Simulation summary

Task: estimate the r²SCAN result for CdZnTiSe4 (cadmium zinc titanium selenide) [I-4].
Answer: lattice constant a 5.799 Å, lattice constant c 11.14 Å, density 4.802 g/cm³ and mean distance to the nearest neighbour 2.448 Å

Task: estimate the r2SCAN+U result for cubic perovskite BaPuO3.
Answer: formation energy -3.3 eV per atom
As measured, BaPuO3 (Pnma) has a formation enthalpy of -1661 kJ/mol, or -3.443 eV per atom (a second-law value, by Knudsen-cell mass spectrometry).

Q: What does r²SCAN give for a (11-20)-oriented surface of Zn2AuInO4 (zinc gold indium oxide) [P63/mmc]?
A: The surface energy is 1.1 J/m².

Task: estimate the BEEF-vdW, on RPBE's structures result for a (001)-oriented surface of MgZr4N5 (magnesium zirconium nitride) [I4/m].
Answer: adsorption energy of O by BEEF-vdW -0.73 eV

Task: estimate the HSE result for Ti2Cu3 [P4/nmm].
Answer: calculated band gap 0.0 eV

Task: estimate the GGA-PBEsol result for Heusler HfAu2In.
Answer: phonon-limited resistivity at 300 K 19 μΩ cm

Q: What does r²SCAN give for a (10-10)-oriented surface of CoNb3S6 (cobalt niobium sulfide) [P6322] (CoNb2S4 termination above CoNb2S4)?
A: The work function is 4.5 eV.

Q: What does r2SCAN+rVV10 give for CaLa3Y2Se6 (calcium lanthanum yttrium selenide) [C2/m]?
A: The elastic constant (C11) is 123 GPa, the elastic constant (C12) is 36.4 GPa, the elastic constant (C13) is 64.4 GPa, the elastic constant (C22) is 123 GPa, the elastic constant (C23) is 64.7 GPa and the elastic constant (C33) is 99.9 GPa.